crystal & symmetry & theory & mean atomic volume [Å³ per atom] & measured \\
\hline
BiInTe$_3$ & R3m & r²SCAN+rVV10 & 36.6 & - \\
technetium & Fm-3m & rev-vdW-DF2 & 14.4 & Tc (P63/mmc): volume 14.30 Å³/atom (diffraction) \\
O$_3$SnYb & R-3 & r2SCAN & 13.7 & - \\
MgCoH3 & R-3c & r2SCAN & 7.2 & - \\
Cl$_6$HgPdRb$_2$ & I4/mmm & r²SCAN+rVV10 & 27.9 & - \\
CoTi$_3$ & P4/mmm & EAM (force field) & 16.0 & - \\
alpha-elemental tin & Fd-3m & r2SCAN & 35.4 & volume 34.19 Å³/atom (diffraction) \\
HgPt$_2$Sc$_2$ & P4mm & r²SCAN+rVV10 & 18.6 & - \\
Cu$_4$IrZn & Cmmm & PBE & 12.7 & - \\
Nb$_7$Zr & P4/mmm & r2SCAN & 18.7 & - \\
CaScSi & I4/mmm & r2SCAN & 24.4 & - \\
CuLi$_3$ & Pm-3m & PET-OMAD-S (machine-learned potential) & 14.9 & - \\
Al$_4$Ba & I4/mmm & MACE-MPA-0 (machine-learned potential) & 23.7 & - \\
CdHgMg$_2$ & Pmm2 & r2SCAN & 20.6 & - \\
B$_4$O$_{12}$Si$_3$ & I-43d & r²SCAN+rVV10 & 13.4 & - \\
Al$_4$I$_3$La$_8$Ni$_4$ & P-6m2 & r2SCAN & 30.7 & - \\